Simulation summary

When substitutional Pb on the Ga site (next to 3 As and 1 P) in monoclinic Ga2AlPAs2 in C2 (1/12 substitution) is calculated with r2SCAN, the substitutional energy is 2.11 eV.
When P42/mnm tin dioxide (100) grown on R-3m KPrTe2 (10-14) is calculated with r2SCAN+rVV10 with HSE06 band edges (remark: 4f levels left out), the hole barrier from SnO2 into KPrTe2 is -3.03 eV and the electron barrier from KPrTe2 into SnO2 is -1.78 eV.
In the lab, VMoO5 (P4/n) shows an ordered moment of 0.41 μB (for V, 2 K, neutron powder diffraction). We ran r2SCAN+U+rVV10 on tetragonal VMoO5 in P4/n and found that its maximum sphere-projected spin moment is 0.67 μ_B.
When Ga3Al4P6Sb in R3m is calculated with PET-MAD-S 1.6 (machine-learned potential), the lowest zone-centre optic mode frequency (negative when imaginary) is 39.97 cm⁻¹.
We ran r2SCAN+U shifted to the HSE06 gap on trigonal SrMnIrO6 in P312 and found that its static refractive index n(0) is 2.41, its high-frequency dielectric constant is 5.83, its index of refraction n for 589 nm light is 2.80, its Δn (long-wavelength limit) is 0.228, its optical anisotropy Δn (589 nm) is 0.075 and its E_onset (direct absorption, α = 1/μm) is 2.07 eV.
When trigonal RbAgSbCl6 in P312 is calculated with r2SCAN+rVV10, the electron mass parallel to the c-axis is 49 m0.
We ran SCAN on cotunnite-type MgH2 and found that its calculated direct band gap is 4.055 eV.
When substitutional Al on the Zn site in monoclinic Mg5ZnO6 in C2/m (at the defect's most favorable μ limit) is calculated with r2SCAN with HSE06 band edges, the ΔEf(q = +1) with the Fermi energy at the VBM is -2.69 eV and the ΔEf(q = 0) with the Fermi energy at the VBM is 2.78 eV.
When BiFeIn2O6 in R3 is calculated with r2SCAN+U, the root mean square atomic displacement (Bi, ∥ c, 298 K) is 0.080 Å, the rms vibrational amplitude of bismuth in a direction perpendicular to c at 298 K is 0.076 Å, the root mean square atomic displacement (Fe, ∥ c, 298 K) is 0.077 Å, the rms vibrational amplitude of iron in a direction perpendicular to c at 298 K is 0.069 Å, the root mean square atomic displacement (In, ∥ c, 298 K) is 0.074 Å and the rms vibrational amplitude of indium in a direction perpendicular to c at 298 K is 0.068 Å.
We ran r2SCAN + SOC on mobile electrons in orthorhombic Al(OH)3 in P212121 and found that its peak τ-scaled power factor σS²/τ at 300 K is 2.7 ×10¹⁰ W/(m K² s), its peak τ-scaled power factor σS²/τ at 600 K is 7.6 ×10¹⁰ W/(m K² s) and its peak τ-scaled power factor σS²/τ at 900 K is 14 ×10¹⁰ W/(m K² s).
We ran r2SCAN on tetragonal ZrFeRu2C in P4/mmm and found that its ΔHf is -0.27 eV/atom.
When tetragonal LaRh2Ge2 in P4/nmm is calculated with r2SCAN, the ΔHf is -0.95 eV/atom.